Simulation summary

Calculations on the 193Ir Mössbauer spectrum of W₂Ir₉Pt [P4/mmm, #123] with r2SCAN meta-GGA yield a mean isomer shift against Ir metal of 0.23 mm/s.

Calculations on Sr₂LiAgP₂ [Pmm2, #25] with DFT (PBEsol) yield a bulk modulus of 54 GPa.

With r2SCAN meta-GGA, we obtain for glaserite-type K₃ScV₂O₈ a bulk modulus of 56 GPa.

With DFT (PBEsol), we obtain for layered perovskite SRO214 [I4/mmm, #139] a calculated band gap of 0.00 eV.

Calculations on YIrCuGe₂ [I4̄m2, #119] with r2SCAN meta-GGA yield a volume of 17.3 Å³/atom.

Calculations on Bi₂WO₄(TeO₃)₂ [C2/c, #15] (at 300 K) with r²SCAN+rVV10 yield a frequency below which heat is carried (50%) of 36 cm-1 and a frequency below which heat is carried (90%) of 244 cm-1.

With PBEsol with spin–orbit coupling, we obtain for YbMgGa₄ [P6̄m2, #187] a superconducting temperature at other mu star (0.10) of 0.00 K and a superconducting temperature at other mu star (0.16) of 0.00 K.

With r²SCAN+rVV10, we obtain for CuZnI₃ [P1̄, #2] a calculated least direct gap with spin-orbit coupling of 2.06 eV.

With DFT-LDA, we obtain for delafossite YCuO₂ [R3̄m, #166] (+4.5% shear strain between [11-20] and [1-100]) a calculated smallest direct gap of 2.699 eV.

With r2SCAN meta-GGA, we obtain for Fe₃Al (triiron aluminide) [Pm3̄n, #223] a density of 6.57 g/cm³. Experimentally, Fe3Al (DO3, Fm-3m) has a density of 6720 kg/m³ (nominal Fe3Al, alloy listed with about 2.5 wt% Cr and 1 wt% Nb).

With DFT (PBEsol), we obtain for Se-site Br (Br(Se)) in a sheet of NbWS₃Se (1 in 6) a density of states within about 0.4 eV of the Fermi level of 0.418 states/eV per atom.

Calculations on a Ga vacancy defect (Vac(Ga)) in Sc₃Ga₅O₁₂ [Ia3̄d, #230] (site 24d at 0.38 0 0.25, in the growth that favours it most) with r²SCAN with HSE06 band edges yield a formation energy with Fermi level at valence band top (charge -3) of 10.65 eV.

With r2SCAN meta-GGA, we obtain for HfTi₂Al₄ [I4/mmm, #139] a density of 5.35 g/cm³, an energy above competing phases of 38 meV/atom, a cohesive energy of 4.73 eV/atom and a states at Fermi level of 0.52 per eV per atom.

Calculations on a (1 0 1)-oriented surface of pekovite (SrSi₂B₂O₈) (terminated by a half layer of O over Sr, from the bulk band edges) with r2SCAN meta-GGA yield a surface ionization energy of 6.97 eV.

Calculations on Ti₂MoCo [Fm3̄m, #225] with r2SCAN meta-GGA yield a states at the Fermi level of 0.91 per eV per atom.

Calculations on Mg on Ag's site in Ag2MgSnS4 [I-4] (site 2a at 0 0 0, in the growth that favours it most) with r²SCAN with HSE06 band edges (remark: further charges may be stable) yield a formation energy with Fermi level in mid gap of 0.29 eV.

With HSE06 hybrid DFT, we obtain for Mg₃Ga₂Se₆ [R3, #146] an electronic permittivity of 5.10, a refractive index of 2.26, a birefringence of 0.009, a reflectance below the gap of 0.149 and an electronic polarisability of 39.5 Å³ per formula unit.

With r²SCAN+U, we obtain for NaCa₃MgFeSi₄O₁₄ [P1, #1] a nearest neighbours (Si–O) of 1.59 Å, a nearest neighbours (Fe–O) of 1.85 Å, a nearest neighbours (Mg–O) of 1.92 Å, a nearest neighbours (Ca–O) of 2.31 Å and a nearest neighbours (Na–O) of 2.43 Å.

With r2SCAN meta-GGA, we obtain for Ti2Pd2Cu3 [C2/m] a mean Bader charge (Ti) of 1.48 e, a mean Bader charge (Pd) of -0.94 e and a mean Bader charge (Cu) of -0.36 e.

Calculations on a (1 1 0)-oriented KInSe₂ surface [I4̄2d, #122] with HSE06, as a correction to r²SCAN+rVV10 yield a surface ionisation energy by HSE06 at the most stable face of 5.62 eV and a surface electron affinity by HSE06 of 3.40 eV.

With r²SCAN+rVV10, we obtain for ordered YInSe₀.₅S₁.₅ [P3m1, #156] an energy above hull of 87 meV/atom, a cohesive energy of 4.83 eV/atom and a density of 4.66 g/cm³.

With r2SCAN meta-GGA, we obtain for La₈CoAg₂ [C2/m, #12] an electrons per atom (filled shells, Ag 4d) of 9.7 and a band centre from the Fermi level (filled shells, Ag 4d) of -5.31 eV.

Calculations on BaNb₂O₆ (barium metaniobate) [Cm, #8] with r2SCAN meta-GGA yield an electronic permittivity of 5.02, a lowest optical vibration at Γ of 64 cm⁻¹, a highest vibration at Γ, with the longitudinal shift of 993 cm⁻¹ and a mean frequency of the polar vibrations of 85 cm⁻¹.

With r²SCAN with spin–orbit coupling, we obtain for pyrite-type MgTe2 [Pa-3] a undoped Seebeck coefficient (900 K) of 381 μV/K.

Calculations on Ni₅P [C2/m, #12] with r2SCAN meta-GGA yield a shear modulus of 72 GPa and a Young's modulus of 194 GPa.

Calculations on a Ga–H defect pair (Ga(Si)–Hᵢ) in 4H-carborundum [P6₃mc, #186] with HSE06 hybrid DFT (remark: shallow levels aren't counted) yield a highest stable charge of 0 e and a lowest stable charge of -2 e.

Calculations on interstitial O (Oᵢ) in theta-aluminum(III) oxide (in the growth that favours it most) with r²SCAN with HSE06 band edges (remark: further charges may be stable) yield a formation energy with Fermi level at valence band top (charge 0) of 3.57 eV, a formation energy with Fermi level at valence band top (charge -1) of 6.76 eV and a formation energy with Fermi level at valence band top (charge -2) of 10.17 eV.

Calculations on the (110) surface of Hf2FeCu [Fm-3m] (8.9 Å film) with HSE06 hybrid DFT yield a density of states within about 0.2 eV of the Fermi level of 0.523 states/eV per atom, a spin polarisation near the Fermi level of -21.48 % and a largest spin moment on one atom of 2.330 μB.

With r²SCAN+U, we obtain for Fe21Ti9O40 [P1] a formation energy of -2.19 eV/atom.

Calculations on mobile electrons in YAB (yttrium aluminium borate) [R32, #155] with r²SCAN with spin–orbit coupling yield a highest power factor over relaxation time (300 K) of 12 ×10¹⁰ W/(m K² s), a highest power factor over relaxation time (600 K) of 14 ×10¹⁰ W/(m K² s) and a highest power factor over relaxation time (900 K) of 12 ×10¹⁰ W/(m K² s).

Calculations on Sr₂ZnSn₂OS₆ [P4̄2₁m, #113] (on the r2SCAN structure) with r²SCAN0 yield a calculated least direct gap of 4.13 eV. When Sr2ZnSn2OS6 (P-421m) is measured, the band gap is 3.52 eV.

Calculations on BaAgCrTeO₆ [R3, #146] with r2SCAN meta-GGA yield a volume of 12.3 Å³/atom.